First-principles data

Ba2CuSi in R3m by r²SCAN+rVV10 => volume per atom 36.1 Å3/atom
rhombohedral CGaMo2 in R-3m, at the lattice parameters of Cr2GaC by PBEsol (remark: doubtful: it relaxed to a cell whose proportions differ from the given one's by over 8%) => lowest zone-center optical phonon frequency (negative if imaginary) 156.8 cm^-1
ilmenite-type CuO3V in R-3 by r²SCAN+rVV10 => magnetization M 0.00 Bohr magnetons per atom
h-BN in P63/mmc, nearest-neighbor Al_B–Al_B pair by HSE06 => binding energy for p-type limit, E_F = E_v (positive means attraction) 0.73 eV
Zn4MnOS4 in Cm by r²SCAN => Bader volume averaged over Zn sites 12.5 Å³, Bader volume averaged over Mn sites 13.5 Å³, Bader volume averaged over O sites 14.4 Å³, Bader volume averaged over S sites 25.6 Å³
beta-Bi2O3, O_i, at the chemical potential limit most favorable to the defect by r²SCAN with HSE06 band edges (remark: further charges may be stable) => defect formation energy at the valence band maximum (q = 0) 1.40 eV, defect formation energy at the valence band maximum (q = -2) 4.32 eV
TaWMoMn in F-43m by r²SCAN => L* (CIELAB colour) 82, CIE 1976 a* coordinate 3, b* value 1, CIELAB chroma C* 3
α-As2BaZn2 in Pnma, Zn_i, at the chemical potential limit most favorable to the defect by r²SCAN with HSE06 band edges (remark: further charges may be stable) => formation energy with the Fermi level at midgap 1.99 eV
cubic Ge13Ru4Sm3 in Pm-3n, compare: mixture by LDA (remark: 4f levels left out) => DFT-LDA atomic volume 17.69 Å3/atom, E_f (LDA) -0.487 eV atom⁻¹ [measured: volume 18.32 Å³/atom (diffraction)]
monoclinic O8PtS2 in C2/m by r²SCAN+rVV10 => shortest S–O bond length 1.42 Å, shortest Pt–O bond length 2.00 Å
largely disordered Ba3Zr on amorphous Al2O3 by r²SCAN with HSE06 band edges (remark: a learned potential made the glass; doubtful) => hole barrier height 5.463 eV
cubic diamond (C), O_C by HSE06 => transition level ε(2+/+) measured from the VBM 0.33 eV, transition level ε(2+/+) measured down from the CBM 4.97 eV, transition level ε(+/0) measured from the VBM 2.07 eV, transition level ε(+/0) measured down from the CBM 3.23 eV, transition level ε(0/-) measured from the VBM 4.11 eV, transition level ε(0/-) measured down from the CBM 1.19 eV [measured: C60 (Fm-3m): defect level below the conduction band 0.3 eV (film, for O, acceptor-like recombination centre)]
monoclinic CeCuPbSe4 in P21/m by r²SCAN => magnetization M 0.00 Bohr magnetons per atom
MnP-type PRu, under 8 GPa by TPSS => density of states within about 0.2 eV of the Fermi energy 0.521 states/eV per atom
hexagonal Ir3Nb2Zr3 in P63/mcm by r²SCAN => elastic constant C11 301 GPa, elastic constant C12 145 GPa, elastic constant C13 127 GPa, elastic constant C33 346 GPa, elastic constant C44 55.7 GPa
La2AgGaS5 in Cmc21, holes by HSE06+SOC => (S²σ/τ)_max at room temperature 15 ×10¹⁰ W/(m K² s), (S²σ/τ)_max at T = 600 K 23 ×10¹⁰ W/(m K² s), (S²σ/τ)_max at T = 900 K 27 ×10¹⁰ W/(m K² s)
trigonal Br6NaScSn in P-31c by r²SCAN+rVV10 => volume per atom 30.4 Å3/atom
wurtzite AlN in P63mc, nearest-neighbor Ca_Al–Li_Al pair by HSE06 (remark: the host may rearrange around Ca_Al–Li_Al(+2); the host may rearrange around Ca_Al–Li_Al(+1)) => transition level ε(2+/+) measured from the VBM 0.10 eV, transition level ε(2+/+) measured down from the CBM 5.50 eV
Sc2In4O9 in P-3c1 by r²SCAN => Pugh ratio (K/G) 2.50, longitudinal sound velocity 6.70 km s⁻¹, transverse elastic wave velocity v_t 3.43 km s⁻¹, average sound velocity 3.84 km s⁻¹, Debye temperature T_D 493 K, theoretical minimum κ_L 1.4 W/m·K
orthorhombic Cd3MgTe4 in Amm2 by r²SCAN+rVV10 and r²SCAN => k²_max (thickness-shear mode) 0.8 %, maximum effective transverse piezoelectric stress constant of a clamped thin film 0.12 C m⁻², maximum energy harvesting figure of merit 0.2 GPa
InN0.933P0.067 in P63mc, configurationally random alloy by r²SCAN => E_form -0.08 eV atom⁻¹
rhombohedral KRhSSe in R3m by HSE06 => computed min. direct gap 2.21 eV, computed band gap including spin-orbit coupling 1.98 eV
monoclinic CrRu5 in Cm by r²SCAN => ħω_p 4.27 eV, rms band velocity at the Fermi level 3.45 ×10⁵ m/s, electrical resistivity times electron MFP 10.3 ×10⁻¹⁶ Ω m², lowest Drude plasma frequency 3.91 eV, maximum plasma energy ħω_p 4.58 eV, ρ_0λ along the best axis 9.16 ×10⁻¹⁶ Ω m²
rhombohedral Ba2O6TeZn(01-12) in R-3m, Ba-terminated, with O beneath by r²SCAN => outward relaxation of surface Ba atoms relative to the slab center -0.36 Å
tetragonal CaMgSn2 in P4/mmm by r²SCAN => G 22.4 GPa, E-modulus 57.8 GPa, Poisson coefficient 0.29, volumetric mass density 4.95 g/cc, modulus of hydrostatic compression 46.1 GPa, universal elastic anisotropy (A_U) 0.26
Ga5AlP4Sb2 in Pmm2, -1.5% biaxial strain in the (001) plane by HSE06 => lowest zone-center optical phonon frequency (negative if imaginary) 52.40 cm^-1
trigonal MgNb2O8Tl4 in P-31m by HSE06 => computed min. direct gap 3.24 eV, computed band gap including spin-orbit coupling 3.08 eV, volumetric mass density 6.01 g/cc, E_compound − E_competing phases 35 meV per atom
BaNiO2 in Cmcm by r²SCAN => average electronic permittivity ε_el 5.20, isotropic average of the static dielectric tensor 32.8, mean polar optical phonon energy 25 meV, average phonon energy 37 meV
hexagonal LiNbO2 in P63/mmc by r²SCAN => volumetric mass density 5.75 g/cc, E_compound − E_competing phases -117 meV per atom, cohesive energy of the solid 6.02 eV atom⁻¹
columbite-type CdO6V2 by r²SCAN => electron DOS effective mass 4.6 m_0, effective density of states at the conduction band edge at room temperature 2.4e+20 cm⁻³, energy difference between the first and second conduction bands 0.00 eV, valence-band hole effective mass 4.2 m_0, m*_DOS,h 8.6 m_0, effective density of states in the valence band at room temperature 6.3e+20 cm⁻³
monoclinic S6SnTiZr in Cm by r²SCAN+rVV10 => harmonic average of the effective mass of holes over crystal directions 0.940 m_0
orthorhombic AgBiLa2S5(101) in Pnma, terminated by 2 S, with S beneath by r²SCAN => surface energy 0.67 J/m^2